Simulation summary

| Formula | Space group | System | measured | Theory | Computed band gap [eV] |
|---|---|---|---|---|---|
| antifluorite Li₂O | - | - | band gap = 8.0 eV | PBE0@PBE | 7.36 |
| KHgAu₅S₄ | P2/m, No. 10 | - | - | DFT-HSE06 | 2.53 |
| In3P2Sb | I-4m2 | (100) surface, 6.5 Å film | - | HSE06+D3(BJ) | 0.65 |
| LaIr3Al2 | P6/mmm | - | - | DFT-r2SCAN | 0.00 |